First-principles data

At the PBEsol level, monoclinic WCa₂Se₅ (C2, #5) shows a bulk modulus of 25 GPa.
According to HSE06, monoclinic Sn₂MgSe₃ (C2/m, #12) (ordered, space group Imm2) has an energy relative to the Immm order of 0.002 meV/atom.
According to SevenNet-0 (machine-learned potential), AlNi2In (P63/mmc) has a lowest optical phonon at the zone centre (negative if imaginary) of 77.64 cm⁻¹.
According to r2SCAN, tetragonal ScBa₂O₃F (I4mm, #107) (temperature: 300 K) has a lattice thermal conductivity of 3.9 W/(m K), an isotopically pure lattice thermal conductivity of 3.9 W/(m K), a lattice thermal conductivity in 100 nm grains of 2.8 W/(m K), a lattice thermal diffusivity of 1.8 mm²/s, an isochoric heat capacity of 2.16 MJ/(m³ K) and a heat capacity weighted anharmonic linewidth percent of frequency of 3.3.
According to r2SCAN, rhombohedral InNi₆P (R-3m, #166) has a log moment slope with log volume of 11.3 and a hydrostatic bulk modulus of 179 GPa.
According to r2SCAN, monoclinic Co₂Zr₄AsP (Pm, #6) has a net moment of 0.0 μB/atom.
At the r2SCAN level, cubic BiKF₆ (Ia-3, #206) shows an energy of formation of -2.4 eV/atom.
At the r2SCAN+rVV10 level, monoclinic Ta₂Se₃ (10-1)/CaF2-type NiSi₂ (111) shows a work of separation of 0.61 J/m², a shortest distance across of 2.59 Å and a contact potential of -0.01 eV.
At the PBEsol level, Mg4La (I4/m) shows a density of states within about 0.2 eV of the Fermi level of 0.493 states/eV per atom, a shear modulus (Hill average) of 21.51 GPa, a Young's modulus (Hill average) of 54.03 GPa, an elastic constant C11 of 64.98 GPa, an elastic constant C12 of 26.38 GPa and an elastic constant C13 of 17.65 GPa.
According to PET-MAD-S 1.6 (machine-learned potential), monoclinic NbAs₂ (C2/m, #12) has an energy of formation of -0.6 eV/atom.
According to HSE06, cobalt replacing germanium (Co_Ge) in thortveitite-type Sc₂Ge₂O₇ (1 out of 8) has a substitution energy of 3.3 eV.
At the r2SCAN level, AlHfNbO6 (P21/c) shows a bulk modulus of 139 GPa.
According to r2SCAN with HSE06 band edges, a copper-on-vanadium antisite defect (Cu_V) in ilmenite-type VCuO₃ (R-3, #148) (growth conditions most conducive to defect formation) (remark: further charges may be stable) has a formation energy with Fermi level in mid gap of 1.69 eV.
According to optB88-vdW, inverse spinel Fe₂NiO₄ (Imma, #74) has an isotropic shear modulus of 61.3 GPa, an isotropic Young's modulus of 165 GPa and an isotropic Poisson's ratio of 0.346. Measurements on Fe2NiO4 (Fd-3m) find a shear modulus of 73.4 GPa (polycrystal, 298 K), a Young's modulus of 180 GPa and a Poisson's ratio of 0.327 (polycrystal, 298 K).
According to r2SCAN, monoclinic Sc₆SiSe₅ (C2/m, #12) has a mean interband ε2 from 800 to 2500 nm of 17.
At the r2SCAN+U shifted to the HSE06 gap level, triclinic V₆Cu₇O₁₉ (P-1, #2) shows a calculated onset above band gap of 0.04 eV, an onset of direct absorption at 10 per μm of 1.89 eV, a direct absorption at 589 nm of 11 per μm and an efficiency of an ideal solar cell 0.5 μm thick by direct absorption of 27.9 %.
According to r2SCAN+U shifted to the HSE06 gap, monoclinic MoUNa₂O₆ (P2₁/c, #14) has a refractive index at 589 nm (at 4° from a) of 2.36, a refractive index at 589 nm (along b) of 2.40 and a refractive index at 589 nm (nearly perpendicular to the ab plane) of 3.15.
According to r2SCAN+rVV10 shifted to the HSE06 gap, monoclinic YErNa₂Se₄ (P2/m, #10) (remark: 4f levels left out) has a calculated onset above band gap of 0.98 eV, an onset of direct absorption at 10 per μm of 3.71 eV, a direct absorption at 589 nm of 0.00 per μm and an efficiency of an ideal solar cell 0.5 μm thick by direct absorption of 0.6 %.
At the r2SCAN+U shifted to the HSE06 gap level, monoclinic CoMnP₂O₈ (P2₁/m, #11) shows a refractive index at long wavelengths of 2.00, an electronic permittivity of 4.02, a refractive index at 589 nm of 2.20, a birefringence at long wavelengths of 0.115, a birefringence at 589 nm of 0.234 and an onset of direct absorption at 1 per μm of 2.23 eV.
At the HSE06 level, Ca2MnAlO6 (P21/c) shows a calculated band gap of 0.0 eV.
According to r2SCAN with HSE06 band edges, fluorine replacing sulfur (F_S) in monoclinic VK₃O₃S (P2₁/m, #11) (growth conditions most conducive to defect formation) has a formation energy with Fermi level at valence band top (charge +1) of -1.59 eV, a formation energy with Fermi level at valence band top (charge 0) of 1.52 eV and a formation energy with Fermi level at valence band top (charge -1) of 5.48 eV.
According to r2SCAN+rVV10, Fm-3m SrF2(111) on R-3m RbHoO2(0001) has a work of separation of 0.154 J/m², a shortest distance across of 3.10 Å and an interface dipole of 0.194 eV.
According to r2SCAN, orthorhombic Be₄H₇Cl (Pmn2₁, #31) has a volume of 10 Å³/atom.
At the PBEsol level, wolframite-type WMgO₄ shows a bulk modulus of 143 GPa. As measured, it has a bulk modulus of 160 GPa (wolframite, powder, high-pressure x-ray diffraction).
At the r2SCAN+rVV10 level, cubic LuLiRb₂Cl₆ (Fm-3m, #225) shows a mean Bader charge (Rb) of 0.89 e, a mean Bader charge (Li) of 0.92 e, a mean Bader charge (Lu) of 2.12 e and a mean Bader charge (Cl) of -0.80 e.
According to a photodiode's simulation (drift-diffusion, with HSE06's gap and AMSET on r2SCAN's bands), tetragonal Zn₂GeSiAs₄ (I-4, #82) (wavelength: 630, thickness: 500, diameter: 5, bias: 0, gap: HSE06, bands: semilocal) has a photodiode bandwidth of 83.92 GHz, a quantum efficiency at 630 nm of 83 %, a bandwidth-efficiency product of 69.84 GHz and a saturation current density of 20911.5 A/cm².
According to r2SCAN, cubic LaBa₃ (Pm-3m, #221) (remark: doubtful) has an electron-phonon coupling constant λ of 1.463 and an electrons' mean free path at 300 K of 1.115 nm.
At the r2SCAN level, Ca2TaN3 (Cmc21) shows a bulk modulus of 122 GPa.
At the r2SCAN level, tetragonal Hf₂Ba₃O₇ (I4/mmm, #139) shows a field gradient Vzz (Hf) of -2.84 ×10²¹ V/m², a field gradient's asymmetry (Hf) of 0.00, a quadrupole coupling size (Hf) of 232 MHz and a highest NQR line (Hf) of 49.7 MHz.
At the optB88-vdW level, YPd2Ge2 (I4/mmm) (remark: without LO-TO splitting) shows a top optical phonon of 252 cm-1.
According to r2SCAN, Nb2MoTcB6 (Amm2) has a shear modulus of 203 GPa and a Young's modulus of 499 GPa.
At the Meep, on r2SCAN with the gap of HSE06 level, tetragonal BiIr₃TiZr₂Sb₂ (I-4m2, #119) shows a wire-grid extinction ratio at 365 nm of 55.1 dB and a wire-grid transmittance at 365 nm of 56 %.